Computed values

According to DFT-r2SCAN, Mg6HgCd2 (P-62m, No. 189) has a volume per atom of 21.3 Å^3/atom. At the AM05 level, Ag2In2SeTe3 (C2) shows a volume per atom of 32.5 Å^3/atom. According to DFT-r2SCAN, TiPd5Sn (P4/mmm, No. 123) has a volume per atom of 16.6 Å^3/atom. According to DFT-r2SCAN, Ba2Zn3Ga5 (Ibam) has a volume per atom of 22.0 Å^3/atom. According to DFT-r2SCAN, Sr2NiP2 (C2/m, No. 12) has a volume per atom of 22.3 Å^3/atom. At the DFT-r2SCAN level, Ti4VGa (P21/m, No. 11) shows a volume per atom of 16.3 Å^3/atom. According to DFT-r2SCAN, Ba2HfIrO6 (R-3m) has a volume per atom of 14.3 Å^3/atom. According to r²SCAN+rVV10, GeIn2S2Te2 (R3m, No. 160) has a volume per atom of 25.7 Å^3/atom. According to DFT-PBEsol, In2GaAlSb4 (Amm2) (+0.5% biaxial strain in the (001) plane) has a volume per atom of 31.9 Å^3/atom. In the lab, TaAl3 (I4/mmm) shows a volume of 15.75 Å³/atom (293 K, diffraction). According to LAK, D022 TaAl3 has a volume per atom of 15.9 Å^3/atom. According to DFT-r2SCAN, HfV3 (P4/nmm) has a volume per atom of 15.4 Å^3/atom. In experiments on unstrained Cu2ZnSiS4 (Pmn21), the volume is 18.26 Å³/atom (296 K, diffraction). According to DFT-r2SCAN, Cu2ZnSiS4 (Pc) (-0.5% uniaxial strain along [100]) has a volume per atom of 17.9 Å^3/atom. According to r²SCAN+rVV10, MnNiSeS (Pmm2, No. 25) has a volume per atom of 17.1 Å^3/atom. At the r²SCAN+rVV10 level, In31RuTe16S32 (Cm, No. 8) shows a volume per atom of 30.7 Å^3/atom. According to r²SCAN+rVV10, NaGaSe2 (I4/mcm) has a volume per atom of 22.6 Å^3/atom. According to r²SCAN+rVV10, SnI3Cl (P21, No. 4) has a volume per atom of 43.5 Å^3/atom. At the optPBE-vdW level, Ba2MoW5Se6 (Pm, No. 6) shows a volume per atom of 23.2 Å^3/atom. At the DFT-r2SCAN level, CaLaFe4Ge4 (P4/mmm, No. 123) shows a volume per atom of 17.8 Å^3/atom. According to DFT-r2SCAN, Ba2TaO5 (Pnma, No. 62) has a volume per atom of 16.0 Å^3/atom. According to DFT-PBEsol, La2Pd2Ag (Cmmm, No. 65) has a volume per atom of 23.5 Å^3/atom. According to DFT-r2SCAN, Sr3Sn2N2 (I4/mmm) has a volume per atom of 23.8 Å^3/atom. At the r²SCAN+rVV10 level, Li5AlSi2O8 (C2, No. 5) shows a volume per atom of 10.0 Å^3/atom. According to PET-OMat-S (machine-learned potential), Sc2RuCu (Fm-3m, No. 225) has a volume per atom of 16.8 Å^3/atom. At the DFT-r2SCAN level, Ca5Zn (P4/mmm, No. 123) shows a volume per atom of 36.6 Å^3/atom.